Computed values

crystal  symmetry  system  theory  remark  result  experiment
NiTiTeO₆  P3̄1c, No. 163  temp. 600 K  r2SCAN+U  -  phonon thermal conductivity 3.7 W m-1 K-1; κL (isotopically pure) 3.8 W m-1 K-1; lattice contribution to the thermal conductivity with 100 nm grains 3.0 W m-1 K-1; lattice contribution to the thermal diffusivity 1.1 mm²/s; volumetric specific heat at constant volume 3.45 MJ/(m³ K); anharmonic phonon line width in % of frequency (heat-capacity-weighted average) 4.1  -
rock-salt NaBr  Fm-3m  +2% uniaxial strain along [110]  HSE06@PBE  -  calculated direct band gap 5.215 eV  unstrained NaBr (Fm-3m): band gap = 7.1 eV
Li₂MnSiO₄  Pc, No. 7  -  r2SCAN+U  -  hole effective mass mh* at 6° from [001] 8.6 m_0; mh* (6° from a*) 22 m_0; mh* (∥ b) 27 m_0  -
Cs₂LiTmBr₆  Fm3̄m, No. 225  -  r2SCAN+rVV10  -  E_form -2.1 eV per atom  -
KNaMoBr₆  P3̄1c, No. 163  -  r2SCAN+U+rVV10 shifted to the HSE06 gap  -  calculated offset of the absorption onset above the band gap 0.23 eV; lowest photon energy with direct absorption coefficient α_dir ≥ 10 μm⁻¹ 1.52 eV; α_dir(589 nm) 5.5 per μm; ideal solar cell efficiency for a 0.5 μm thick absorber with direct absorption only 25.6 %  -
Chevrel-phase EuMo₆Se₈  -  151Eu Mössbauer spectrum  DFT (r2SCAN)  -  Eu isomer shift relative to EuF₃ -11.0 mm/s; Eu Mössbauer quadrupole coupling constant e²qQ -14.30 mm/s; EFG tensor eigenvalue Vzz for Eu -11.4 ×10²¹ V/m²; EFG asymmetry parameter η at the Eu site 0.14  -
PtIrTe₄  P2/m, No. 10  -  r2SCAN+rVV10  -  optical dielectric constant (real part, 633 nm) 2.2; dielectric loss factor ε″ at 633 nm wavelength 22  -
YSi(111) on cubic ZnS(110)  -  -  r2SCAN+rVV10  -  shortest distance across the interface 2.43 angstrom; interface dipole barrier -0.93 eV  -
Y₃Pt₂Zn  P4/mmm, No. 123  -  DFT (LDA)  -  volume per atom 20 Å³ per atom  -
Fm-3m TiN(100) on Pnnm RuAs2(010), fit 3  -  -  r2SCAN+rVV10 with HSE06 band edges  this method failed a lab check: a barrier's change between two metals on one substrate  ΦBn 0.0208 eV; ΦBp 0.977 eV  -
U3Si2C2  I4/mmm  -  DFT (r2SCAN)  -  reflectance (λ = 450 nm) 46 %; reflectance (λ = 550 nm) 53 %; reflectance (λ = 633 nm) 55 %; reflectance (λ = 650 nm) 55 %  -
AgGa5Se8  P-42m  -  r2SCAN+rVV10  -  F_vib(50 K) 28 meV atom⁻¹; F_vib(100 K) 23 meV atom⁻¹; F_vib(200 K) 1 meV atom⁻¹; F_vib(298 K) -32 meV atom⁻¹; F_vib(600 K) -177 meV atom⁻¹; F_vib(1000 K) -428 meV atom⁻¹  -
Cs₃Ag₂MgBr₉  P3̄m1, No. 164  -  hybrid DFT (HSE06)  -  calculated band gap Eg 0.0 eV  -
WCo₄Al  P3̄m1, No. 164  (101̄0)-oriented surface, 8.0 Å thin film  r2SCAN+rVV10  -  calculated band gap Eg 0.0 eV  -
Ca₂Ni₃IrSb₄  P4̄m2, No. 115  193Ir Mössbauer spectrum  DFT (r2SCAN)  -  isomer shift at Ir nuclei with respect to a metallic Ir absorber -0.64 mm/s  -
C₃₄H₂₀N₂O₈  P1̄, No. 2  -  r2SCAN+rVV10  -  average electron effective mass 17.00 m_0  -